Computed values

| formula | symmetry | case | experimental value | theory | remark | result |
|---|---|---|---|---|---|---|
| HfSr$_{2}$S$_{4}$ | Pbam | (021) facet, terminated by half a layer of S, with half a layer of S and Sr beneath, from the bulk band edges | - | r2SCAN+rVV10 | - | CBM depth below vacuum 3.53 eV |
| NbTaO$_{2}$N$_{2}$ | C2/m | - | - | r2SCAN | - | modulus of rigidity (G) 75.8 GPa; Young's modulus E 204 GPa; Poisson ratio 0.35; crystallographic density D$_{x}$ 6.84 g/cm3; bulk modulus of elasticity 220 GPa; universal anisotropy factor A$_{U}$ 0.97 |
| PdCaGe | Imm2 | - | - | r2SCAN | - | ΔE$_{f}$ -0.83 eV/atom |
| AlInAu$_{2}$Sr | P4/nmm | (112) facet, Al-terminated, with Au beneath | - | r2SCAN | - | perpendicular relaxation of the outermost aluminum atoms away from the slab's central plane -0.19 Å |
| C$_{18}$H$_{13}$NO$_{2}$ | P$\bar{1}$ | - | - | r2SCAN+rVV10 shifted to the HSE06 gap | - | RI at 589 nm (vibration direction 13° from a) 1.75; n(589 nm) at 40° from the b axis 1.90; refractive index n for 589 nm light polarised at 34° to the c axis 2.56 |
| Zn2SnSiN4 | Pmn21 | - | - | r2SCAN | signs depend on the cell's orientation | piezoelectric modulus d$_{15}$ -4.5 pC/N; piezoelectric modulus d$_{24}$ -5.2 pC/N; piezoelectric modulus d$_{31}$ -1.8 pC/N; piezoelectric modulus d$_{32}$ -2.0 pC/N; piezoelectric modulus d$_{33}$ 3.5 pC/N |
| wurtzite SiC | - | - | volume = 10.34 Å³/atom (diffraction) | PET-OMAD-S (machine-learned potential) | - | mean atomic volume 10.4 A^3/atom |
| TiBa$_{3}$S$_{5}$ | I4/mcm | K substituting for Ba, site 8h at 0.16 0.66 0 | - | DD-RSH-CAM | - | (+1/-1) CTL above the VBM 0.62 eV; (+1/-1) CTL below the CBM 2.10 eV |
| Co$_{3}$Ce$_{2}$Si$_{5}$ | Ibam | - | - | r2SCAN | - | cerium 5d density of states at the Fermi energy per eV per cerium atom 0.16; cerium 4f density of states at the Fermi energy per eV per cerium atom 0.80; cobalt 3d density of states at the Fermi energy per eV per cobalt atom 0.30; silicon 3p density of states at the Fermi energy per eV per silicon atom 0.11 |
| Ag2Hg2AsI3 | P-4m2 | - | - | r2SCAN | - | calculated band gap 0.54 eV |
| YPdF5 | P-1 | - | - | r2SCAN shifted to the HSE06 gap | - | E$_{onset}$ (direct absorption, α = 1/μm) 3.89 eV; calculated excess of the optical onset over the energy gap 0.11 eV; E$_{onset}$ (direct absorption, α = 10/μm) 7.26 eV; direct-transition absorption coefficient α(589 nm) 0.00 per μm; limiting efficiency of a 0.5-micrometre-thick solar cell based on the direct absorption spectrum 0.1 % |
| Ca3Rh2Cu | P4/mmm | - | - | r2SCAN | - | unscreened free-carrier plasma energy ħω_p 4.63 eV; minimum unscreened ħω_p over polarizations 3.97 eV; lowest bulk plasmon energy 9.96 eV; plasmonic FOM (−Re ε/Im ε) at 633 nm 0.98; fraction of incident sunlight absorbed by an opaque specimen 32 %; daylight transmittance of a 10 nm film 39 % |